Task: estimate the r2SCAN meta-GGA result for L12 ScAl₃ in #221 (no spin).
Answer: average volume per atom 17.1 Å³/atom

Task: estimate the r2SCAN meta-GGA result for tetragonal Ni2 Sb1 Sr5 in #140.
Answer: average volume per atom 32.4 Å³/atom

Q: What does r2SCAN meta-GGA give for tetragonal Ac1 K1 Pb1 Se4 Sn1 in #119?
A: The average volume per atom is 30.7 Å³/atom.

Task: estimate the r²SCAN+rVV10 result for monoclinic P1 S4 Sb1 in #11.
Answer: average volume per atom 24.9 Å³/atom
Experiment gives P1 S4 Sb1 (P-1) a volume of 25.58 Å³/atom (293 K, diffraction).